DFT results

With r2SCAN+rVV10, we obtain for amorphous Al<sub>50</sub>N<sub>50</sub> (at.%) (remark: a learned potential made the glass) a mass density of 3.09 g cm⁻³.
With r²SCAN, we obtain for Fe<sub>5</sub>Ni<sub>3</sub> [P4/mmm] a ρ of 8.33 g cm⁻³, a decomposition energy (negative if stable) of 74 meV atom⁻¹, an atomization energy per atom of 4.67 eV per atom and a total DOS at the Fermi energy of 0.73 per eV per atom.
Calculations on ZnGa<sub>14</sub>Al [P4/mmm] with r²SCAN (remark: elastically unstable) yield a ρ of 6.36 g cm⁻³.
Calculations on amorphous Ge<sub>20</sub>Sb<sub>12</sub>Se<sub>68</sub> with r2SCAN+rVV10 (remark: a learned potential made the glass) yield a mass density of 4.46 g cm⁻³.
Calculations on amorphous Co<sub>68</sub>Fe<sub>18</sub>Sc<sub>5</sub>B<sub>9</sub> with r²SCAN (remark: a learned potential made the glass) yield a mass density of 7.95 g cm⁻³.
Calculations on NaB<sub>7</sub>N<sub>7</sub>(H<sub>2</sub>PO<sub>2</sub>) [P-1] with r2SCAN+rVV10 yield a ρ of 2.16 g cm⁻³ and an atomization energy per atom of 6.03 eV per atom.
With r2SCAN+rVV10, we obtain for BiGa2Ge4SbTe12 [P1] a ρ of 6.10 g cm⁻³, a decomposition energy (negative if stable) of 30 meV atom⁻¹ and an atomization energy per atom of 3.04 eV per atom.
Calculations on Si2CO6 [Cmcm] with r2SCAN+rVV10 yield a ρ of 2.24 g cm⁻³, a decomposition energy (negative if stable) of 24 meV atom⁻¹ and an atomization energy per atom of 6.30 eV per atom.
Calculations on amorphous Al<sub>0.55</sub>Si<sub>0.45</sub>O<sub>0.936</sub>N<sub>0.526</sub> with a learned potential yield a mass density of 2.824 g cm⁻³, a number density of 84.054 atoms/nm³ and an average cation coordination of 4.147.
Calculations on Mg<sub>8</sub>Zn<sub>7</sub>SnSi<sub>16</sub>As<sub>32</sub> [I-4] with r2SCANh yield a ρ of 4.14 g cm⁻³ and a decomposition energy (negative if stable) of 42 meV atom⁻¹.
Calculations on Cs<sub>3</sub>Sc<sub>8</sub>Zr<sub>4</sub>O<sub>8</sub>N<sub>8</sub> [R-3m] with r2SCAN+rVV10 yield a ρ of 5.18 g cm⁻³, a decomposition energy (negative if stable) of 34 meV atom⁻¹, an atomization energy per atom of 6.57 eV per atom and a total DOS at the Fermi energy of 0.13 per eV per atom.
With r2SCAN+rVV10, we obtain for amorphous (In<sub>2</sub>O<sub>3</sub>)<sub>0.351</sub>(SnO<sub>2</sub>)<sub>0.432</sub>(WO<sub>3</sub>)<sub>0.216</sub> (remark: a learned potential made the glass) a mass density of 6.803 g cm⁻³, an elastic modulus of 103.234 GPa, an average cation CN of 5.691, a bond length (mean) of 2.084 angstrom and a per-atom formation energy of -1.867 eV per atom.
With r2SCAN+rVV10, we obtain for amorphous (SnO<sub>2</sub>)<sub>0.72</sub>(WO<sub>3</sub>)<sub>0.18</sub>(SiO<sub>2</sub>)<sub>0.1</sub> (remark: a learned potential made the glass) a mass density of 6.05 g cm⁻³.
Calculations on amorphous Ge15Se85 with r2SCAN+rVV10 (remark: a learned potential made the glass) yield a mass density of 4.236 g cm⁻³, an elastic modulus of 13.962 GPa, an average CN of 2.303, a bond length (mean) of 2.373 angstrom and a per-atom formation energy of -0.045 eV per atom.
Calculations on amorphous Si50Al29Zr21 oxide with r2SCAN+rVV10 (remark: a learned potential made the glass) yield a mass density of 3.16 g cm⁻³.
Calculations on WAl<sub>2</sub>C<sub>2</sub> [P6<sub>3</sub>/mmc] with HSE yield a ρ of 7.51 g cm⁻³ and a decomposition energy (negative if stable) of 152 meV atom⁻¹.
In the lab, Cs2SnBr6 (Fm-3m) shows a = 10.77 Å (powder, diffraction). With r²SCAN, we obtain for vacancy-ordered double perovskite Cs2SnBr6 [Fm-3m] a ρ of 4.336 g cm⁻³, an average nearest-neighbor distance ⟨d<sub>NN</sub>⟩ of 2.909 angstrom, a lattice parameter a of 10.98 angstrom and a mean Sn-site bond distance (CN = 6) of 2.630 angstrom.
With r2SCAN+U, we obtain for perovskite EuNiO<sub>3</sub> [Pnma] a ρ of 7.91 g cm⁻³.
With r2SCAN+rVV10, we obtain for Y2VTe5 [C2] a ρ of 5.74 g cm⁻³, a decomposition energy (negative if stable) of 44 meV atom⁻¹ and an atomization energy per atom of 4.48 eV per atom.
Calculations on La8Ge3Te4S [R-3m] with r2SCAN+rVV10 yield a ρ of 6.13 g cm⁻³, a decomposition energy (negative if stable) of 2 meV atom⁻¹, an atomization energy per atom of 5.38 eV per atom and a total DOS at the Fermi energy of 0.32 per eV per atom.
With r²SCAN, we obtain for Mg<sub>3</sub>GeO [Pm-3m] a ρ of 3.626 g cm⁻³, an average nearest-neighbor distance ⟨d<sub>NN</sub>⟩ of 2.273 angstrom, a lattice parameter a of 4.198 angstrom and a mean Mg-site bond distance (CN = 2) of 2.099 angstrom.
With r²SCAN, we obtain for SrMgIn<sub>2</sub>O<sub>5</sub> [P2<sub>1</sub>/m] a ρ of 6.02 g cm⁻³, a decomposition energy (negative if stable) of 85 meV atom⁻¹ and an atomization energy per atom of 4.82 eV per atom.
With r2SCAN+rVV10, we obtain for NbNi<sub>3</sub>P<sub>3</sub> [Amm2] a ρ of 6.74 g cm⁻³, a decomposition energy (negative if stable) of 39 meV atom⁻¹, an atomization energy per atom of 5.26 eV per atom and a total DOS at the Fermi energy of 0.45 per eV per atom.
Calculations on MgPd6Ga [Cmmm] with r²SCAN yield a ρ of 10.16 g cm⁻³, a decomposition energy (negative if stable) of 29 meV atom⁻¹, an atomization energy per atom of 4.11 eV per atom and a total DOS at the Fermi energy of 0.56 per eV per atom.
Experiment gives Ca2Sn (Pnma) a density of 3.47 g/cm³ (single crystal, 273 K). Calculations on dicalcium stannide [P-62m] with r²SCAN yield a ρ of 3.40 g cm⁻³, a decomposition energy (negative if stable) of 30 meV atom⁻¹ and an atomization energy per atom of 3.21 eV per atom.
Calculations on CsSc<sub>2</sub>F<sub>7</sub> [Cmmm] with r2SCAN+rVV10 yield a ρ of 4.02 g cm⁻³, a decomposition energy (negative if stable) of 1 meV atom⁻¹ and an atomization energy per atom of 5.64 eV per atom.
Calculations on Zr<sub>5</sub>Mo<sub>2</sub>Ge<sub>2</sub>C<sub>6</sub> [P6<sub>3</sub>/mmc] with r²SCAN yield a ρ of 7.01 g cm⁻³, a decomposition energy (negative if stable) of 49 meV atom⁻¹, an atomization energy per atom of 6.87 eV per atom and a total DOS at the Fermi energy of 0.36 per eV per atom.
With r2SCAN+rVV10, we obtain for amorphous Ge<sub>29</sub>Sb<sub>20</sub>Se<sub>51</sub> (remark: a learned potential made the glass) a mass density of 4.904 g cm⁻³, an elastic modulus of 24.956 GPa, an average CN of 2.807, a bond length (mean) of 2.530 angstrom and a per-atom formation energy of -0.127 eV per atom.
Calculations on TaWCo<sub>6</sub> [I4mm] with r²SCAN yield a ρ of 12.94 g cm⁻³, an average nearest-neighbor distance ⟨d<sub>NN</sub>⟩ of 2.496 angstrom, a lattice parameter a of 3.585 angstrom, a cell parameter along the c axis of 14.35 angstrom and a mean W-site bond distance (CN = 12) of 2.515 angstrom.
With r2SCAN+rVV10, we obtain for amorphous Ge<sub>22</sub>Si<sub>9</sub>Sb<sub>5</sub>Te<sub>64</sub> (remark: a learned potential made the glass) a mass density of 5.149 g cm⁻³, an elastic modulus of 20.061 GPa, an average CN of 2.690, a bond length (mean) of 2.671 angstrom and a per-atom formation energy of 0.044 eV per atom.
With r²SCAN, we obtain for Ba<sub>3</sub>NbO<sub>6</sub> [P1] a ρ of 5.70 g cm⁻³, a decomposition energy (negative if stable) of 93 meV atom⁻¹ and an atomization energy per atom of 5.82 eV per atom.
With GGA-PBEsol, we obtain for Al12Co2Ni [C2/m] a ρ of 3.726 g cm⁻³, an average nearest-neighbor distance ⟨d<sub>NN</sub>⟩ of 2.459 angstrom, a lattice parameter a of 7.570 angstrom, a cell parameter along the b axis of 11.02 angstrom, a cell parameter along the c axis of 5.345 angstrom and a lattice angle β of the conventional cell of 90.56 degrees.